Calculated properties

* orthorhombic Ba2GaAsP(100) surface in #59, 4.3 Å thick: DFT (PBEsol) DOS within ~0.2 eV of EF 0.884 states/eV per atom
* face-centered cubic Ag: DFT (PBEsol) DOS within ~0.2 eV of EF 0.262 states/eV per atom, ⟨vF⟩ 14.19 10⁵ m/s, G_Hill 34.90 GPa, VRH-averaged elastic modulus E 95.40 GPa, C11 143.8 GPa, C12 106.8 GPa; vs experiment: shear modulus 30.3 GPa (fcc), Young's modulus 80 GPa (fcc, 293 K), C11 124 GPa (single crystal, 300 K), C12 91.8 GPa
* rhombohedral Hf2V3Rh in #166, (0001) in-plane biaxial strain of +0.5%: vdW-DF2 DOS within ~0.2 eV of EF 0.755 states/eV per atom
* Ta2Nb2CN in P3m1, -1% biaxial strain in the (0001) plane: DFT (r2SCAN) DOS within ~0.2 eV of EF 0.384 states/eV per atom, E(ε) − E(0) 4.118 meV/atom, mean in-plane stress (negative in compression) -4.858 GPa
* tetragonal CeCoIrGe2 in #119: DFT (PBEsol) DOS within ~0.2 eV of EF 1.406 states/eV per atom, spin polarization near the Fermi level 36.88 %, largest local spin magnetic moment μ_spin 0.401 Bohr magnetons
* tetragonal Ti2Se in #129, in the unit cell of Zr2Se: WC DOS within ~0.2 eV of EF 0.656 states/eV per atom
* tetragonal PtAgCu2 in #139: r2SCAN+D3(BJ) DOS within ~0.2 eV of EF 0.251 states/eV per atom, ⟨vF⟩ 9.505 10⁵ m/s, Drude ħω_p (rms average over x, y and z) 6.664 eV, in-plane Drude plasma frequency 6.288 eV, c-axis Drude plasma frequency 7.359 eV, orientation-averaged ρλ product 10.75 10⁻¹⁶ Ω m²
* L12 TaCo3, sheared by +1.5% between the [001] and [110] axes: WC+SOC DOS within ~0.2 eV of EF 0.977 states/eV per atom, ⟨vF⟩ 2.519 10⁵ m/s
* tetragonal NbPt3 in #123, in the unit cell of MoPt3: optB88-vdW DOS within ~0.2 eV of EF 0.805 states/eV per atom, ⟨vF⟩ 5.467 10⁵ m/s
* tetragonal CdCuOS in #129: v2-sregTM DOS within ~0.2 eV of EF 0.296 states/eV per atom
* trigonal ZrTaSnS6 in #156, in the unit cell of ZrTaSnSe6: r2SCAN+D3(BJ) DOS within ~0.2 eV of EF 0.312 states/eV per atom
* ZrMoSi in I4/mmm: DFT (PBEsol) DOS within ~0.2 eV of EF 0.555 states/eV per atom, G_Hill 49.99 GPa, VRH-averaged elastic modulus E 137.1 GPa, total energy with respect to the Pnma structure 81.00 meV/atom, ν_VRH 0.372